Within WC, rutile SnO2 [P42/mnm] is found to have a calculated E$_g$ (direct) of 0.286 eV. In experiments on SnO2 (P42/mnm), the band gap is 3.54 eV (rutile, 298 K, direct). Within r2SCAN0, Cu$_4$In$_2$Al$_2$S$_6$TeSe [P1] (at 1 GPa) is found to have a calculated E$_g$ (direct) of 2.818 eV. Within HSE, Cu$_2$TlAlOSe$_3$ [P1] is found to have a calculated E$_g$ (direct) of 0.632 eV. InGaZnO$_4$ [R3m] (biaxially strained by +1% in the (0001) plane) was studied in optPBE-vdW, where its calculated E$_g$ (direct) equals 1.111 eV. When unstrained InGaZnO4 (R-3m) is measured, the band gap is 3.5 eV (single crystal). CsLiCdSe2 [I-4m2] (on the lattice of CsLiCdS2) was studied in r²SCAN, where its calculated E$_g$ (direct) equals 2.468 eV. InAl$_2$P$_2$Bi [I$\bar{4}$m2] (with the lattice vectors of InAl$_2$P$_2$Sb) was studied in HSE, where its calculated E$_g$ (direct) equals 1.205 eV. LaSCl [Pnma] was studied in evGW0@r2SCAN, where its calculated E$_g$ (direct) equals 3.545 eV. NaC [I4$_1$/acd] was studied in evGW0@r2SCAN, where its calculated E$_g$ (direct) equals 6.407 eV. Within HSE, Ca$_2$NiN$_2$ [C2/m] (-0.5% uniaxial deformation along [010]) (remark: doubtful) is found to have a calculated E$_g$ (direct) of 0.657 eV. LaHAt2 [P6_3/mmc] was studied in r2SCAN+D3(BJ), where its calculated E$_g$ (direct) equals 3.064 eV. Cs3Li3P2 [R-3m] was studied in SCAN, where its calculated E$_g$ (direct) equals 2.047 eV. Ca2GeTe3 [P-3m1] was studied in DD-r2SCANH, where its calculated E$_g$ (direct) equals 2.273 eV. Within DFT-LDA, SnSiO4 [I-4] (-1.2% uniaxial strain along [100]) is found to have a calculated E$_g$ (direct) of 3.458 eV. Cs$_2$PoI$_6$ [Fm$\bar{3}$m] was studied in DD-RSH-CAM, where its calculated E$_g$ (direct) equals 3.282 eV. TeO$_3$ [R$\bar{3}$c] was studied in HSE, where its calculated E$_g$ (direct) equals 2.939 eV. Within GGA-PBEsol, InGa$_3$Al$_2$N$_6$ [Pmm2] is found to have a calculated E$_g$ (direct) of 1.439 eV. ordered Ga$_{0.5}$Al$_{0.5}$N [P3m1] was studied in MN15, where its calculated E$_g$ (direct) equals 5.990 eV. ordered In$_{0.6}$Al$_{0.4}$P(010) [C2/m] (3.7 Å thick film) was studied in r²SCAN, where its calculated E$_g$ (direct) equals 0.385 eV. When In0.6Al0.4P (alloy, P63mc) is measured, the band gap is 2.23 eV (nanostructure, 300 K, photoluminescence). Within r²SCAN, KBaP [F$\bar{4}$3m] (biaxially strained by -2.4% in the (110) plane) is found to have a calculated E$_g$ (direct) of 1.511 eV. XeC$_2$O$_4$F$_2$ [C2/m] (at 1.5 GPa) was studied in DFT-LDA, where its calculated E$_g$ (direct) equals 2.930 eV. Within GGA-PBEsol, RbZnAuTe$_2$ [Cmme] (biaxially strained by -2.4% in the (010) plane) is found to have a calculated E$_g$ (direct) of 1.254 eV. Within r2SCAN+SOC, Ta2O5 [Pmmn] (-3% biaxial strain in the (001) plane) is found to have a calculated E$_g$ (direct) of 3.947 eV. Experimentally, unstrained Ta2O5 (Amm2) has a band gap of 4.0 eV (powder, diffuse reflectance). Within HSE, Ba$_2$ZnBi$_2$ [Ibam] (+2.4% uniaxial deformation along [010], cell otherwise fixed) is found to have a calculated E$_g$ (direct) of 0.851 eV, a strain energy of 3.610 meV/atom and an axial stress under uniaxial loading (tensile positive) of 1.317 GPa. Within DFT-LDA, SnSi$_5$ [Imm2] is found to have a calculated E$_g$ (direct) of 0.504 eV.